According to r2SCAN+rVV10 with HSE06 band edges, tetragonal copper dialuminide (211) on orthorhombic Ba2ZnSb2(011) (remark: this method failed a lab check: a barrier's change between two metals on one substrate) has a Schottky barrier height for electrons of 0.61 eV and a Schottky barrier height for holes of 0.00 eV.
At the r2SCAN with HSE06 band edges level, Cl on O's site in TiSn3O8 [Immm] (site 8m at 0.24 0 0.19) (remark: further charges may be stable) shows an emission FWHM at 300 K for hole capture in charge state 0 of 0.59 eV.
According to r²SCAN, Y(SO4)(OH) [#14] has an electron DOS mass m_de of 6.4 m_e, an effective density of states at the conduction band edge at 300 K of 4e+20 cm⁻³, a spacing of the two lowest CBs of 0.00 eV, a m_h of 7.9 m_e, an effective hole mass for density of states calculations of 6.1 m_e and a valence-band effective DOS at 300 K of 3.8e+20 cm⁻³.
According to r²SCAN, tetragonal double perovskite Sr2GaSbO6 has a ρ of 6.28 g cm⁻³, an E_compound − E_competing phases of -12 meV/atom and a cohesive energy of 5.04 eV per atom. Measurements on it find a density of 6.22 g/cm³ (tetragonal).
According to r²SCAN, Ti5CuIn4 [#123] has a shortest Ti–Cu bond length of 2.68 angstrom, a nearest-neighbour spacing d(In–In) of 2.96 angstrom and a nearest-neighbour spacing d(Ti–Ti) of 2.96 angstrom.
According to r2SCAN+rVV10, Fm-3m Au(100) on P-3m1 La2O2S(0001) (remark: this method failed a lab check: work of separation) has an interface separation energy of 0.910 J/m2.
At the r2SCAN+U level, Mn(HF2)2 [#70] shows a V_zz at the Mn nucleus of -1.43 ×10²¹ V/m², an electric field gradient asymmetry η at the manganese nucleus of 0.10, an abs(C_Q) for Mn of 11.4 MHz, a highest zero-field quadrupole resonance frequency of the Mn nuclei of 3.41 MHz, a V_zz at the H nucleus of 0.88 ×10²¹ V/m² and an electric field gradient asymmetry η at the hydrogen nucleus of 0.01.
According to PET-OMAD-S (machine-learned potential), CoCuAl2 [#139] (+1% [110] uniaxial strain) has a volume of 12.0 Å³/atom.
According to PBEsol+DMFT at 600 K with a fixed double counting, paramagnetic, Co2Be [I4/mcm] (double counting: fixed, bands: pbesol, kelvin: 600) has a paramagnetic DMFT band gap of 0.0 eV, a mass enhancement m*/m from DFT+DMFT of 2.01, a γ per formula unit (DMFT) of 53.1 mJ/(mol K²), a maximum persistent local moment μ_loc (one Cartesian component, paramagnetic DMFT) of 0.63 μB and a maximum instantaneous local moment along a single axis (DMFT) of 1.50 μB.
At the r2SCAN+rVV10 level, Cs2K2OCl2 [#139] shows an avg. Bader charge (Cs) of 0.80 e, an avg. Bader charge (K) of 0.80 e, an avg. Bader charge (O) of -1.48 e and an avg. Bader charge (Cl) of -0.86 e.
According to HSE, a H interstitial defect in MgCN2 [#194] has a transition level (+1/−1) above E_v of 2.53 eV and a transition level (+1/−1) below E_c of 2.44 eV.
According to r2SCAN+rVV10, La6GeSb2Te3 [C2/m] has a C46 of -9.7 GPa.
According to HSE, CaIrGaSn [Cmc21] (at 2 GPa) has a volume of 20.1 Å³/atom.
At the r2SCAN+rVV10 level, InSb [#166] shows a modulus of rigidity (G) of 21 GPa and a tensile modulus of 55 GPa. In the lab, InSb (F-43m) shows a shear modulus of 23 GPa (isotropic average). In the lab, InSb (zincblende, F-43m) shows a Young's modulus of 61.9 GPa (isotropic polycrystal average).
According to HSE, melt-quenched amorphous silicon magnesium aluminum oxide (Si0.53Mg0.32Al0.15O1.605) (remark: a learned potential made the glass) has a calculated E_g (with band tails) of 5.499 eV.
According to HISS, Ta3W2Nb [#35] has a calculated band gap of 0.00 eV.
According to r²SCAN, Ti5Si [R32] has a Ti-3d N(E_F) per eV per Ti atom of 0.78 and a Si-3p N(E_F) per eV per Si atom of 0.14.
At the r²SCAN level, Ni2Cu3Zn3 [#189] shows a product of resistivity and electron mean free path along the least favourable axis of 11.1 ×10⁻¹⁶ Ω m².
According to r2SCAN + spin-orbit coupling, LaIr4B4 [#86] (remark: The undoped crystal's own electrons and holes change the coefficient by 10 μV/K or more up to 10²¹ per cm³ at 300 K, up to 10²¹ at 600 K and up to 10²¹ at 900 K, and the second set's often at heavier doping and lower temperature too. Those values, of which some even have their sign reversed, hang on the overlap, and on giving electrons and holes the same relaxation time. r2SCAN can close a real gap. HSE06 gives these bands no gap) has an electrical conductivity per relaxation time σ/τ of the undoped material at 300 K of 93 ×10¹⁸ per Ω m s, an electrical conductivity per relaxation time σ/τ of the undoped material at 600 K of 91 ×10¹⁸ per Ω m s and an electrical conductivity per relaxation time σ/τ of the undoped material at 900 K of 92 ×10¹⁸ per Ω m s.
At the r²SCAN level, ZnGa2Se2S2 [#5] (T/K = 300) shows a κ_L along a of 9.1 W m-1 K-1, a LTC along the b-axis of 13 W m-1 K-1 and a LTC along the c-axis of 9.3 W m-1 K-1.
At the r²SCAN level, Sr2Pd3Ge2 [#12] shows an unscreened free-electron (Drude) plasma energy of 3.18 eV, a lowest of the three principal unscreened plasma energies of 0.86 eV, a lowest volume plasmon energy E_p of 12.08 eV, a −ε′/ε″ (633 nm) of 0.09, an opaque-surface solar absorptance α_sol of 47 % and a T_lum (film thickness 10 nm) of 36 %.
According to r²SCAN, Y2PdZn [P4/mmm] has a modulus of rigidity (G) of 35.2 GPa, a tensile modulus of 92.2 GPa, a Poisson's coefficient ν of 0.31, a ρ of 6.62 g cm⁻³, a bulk modulus B of 80.1 GPa and a universal anisotropy of 0.04.
At the r²SCAN level, K4MgW3O12 [P-1] shows a mean atoms-in-molecules (AIM) basin volume for K of 20.4 Å3, a mean atoms-in-molecules (AIM) basin volume for Mg of 5.0 Å3, a mean atoms-in-molecules (AIM) basin volume for W of 11.8 Å3 and a mean atoms-in-molecules (AIM) basin volume for O of 19.1 Å3.
According to HSE, AuIn2 [#194] has a calculated band gap of 0.00 eV. In experiments on AuIn2 (Fm-3m), the band gap is 0 eV (a metal, no gap).
According to r²SCAN, Au5Ge2Sb2 [C2/m] has a volume of 22.4 Å³/atom.
At the r²SCAN level, Ca2Pd3InGa4 [#115] shows a V_zz at the Ca nucleus of 1.50 ×10²¹ V/m², an electric field gradient asymmetry η at the calcium nucleus of 0.19, an abs(C_Q) for Ca of 1.47 MHz, a highest zero-field quadrupole resonance frequency of the Ca nuclei of 0.315 MHz, a V_zz at the In nucleus of -3.18 ×10²¹ V/m² and an electric field gradient asymmetry η at the indium nucleus of 0.00.
According to r2SCAN+U, KMnCl3·2H2O [#2] has a local magnetic moment on Mn of 4.27 μB.
According to r2SCAN+rVV10, a film of bct indium(101) on H-phase Ti2AlN(0001) has an interface separation energy of 3.08 J/m2, a minimum distance across the interface d_min of 2.83 angstrom and a contact potential difference of -0.918 eV.
According to r²SCAN, AgGaP2O7 [#14] has a ΔE_hull of 0.0 meV/atom, a cohesive energy of 4.99 eV per atom and a ρ of 4.41 g cm⁻³.
According to r²SCAN, CsTl [#70] has a band-gap shift per unit pressure of 33.8 meV/GPa, a calculated band gap volume deformation potential of -0.34 eV, a calculated direct-gap volume deformation potential a_V of -1.23 eV and a bulk modulus B of 10.0 GPa.
According to LAK, Mg4Zn3O7 [#166] has a direction-averaged hole mass m_h (harmonic mean) of 1.291 m_e.
According to r2SCAN with HSE06 band edges, a F atom occupying a S lattice site in monoclinic Ga2S3 [#9] (Wyck. 4a, frac. coords. 0.2 0.09 0.63) has a transition level (+1/−1) above E_v of 1.87 eV and a transition level (+1/−1) below E_c of 1.08 eV.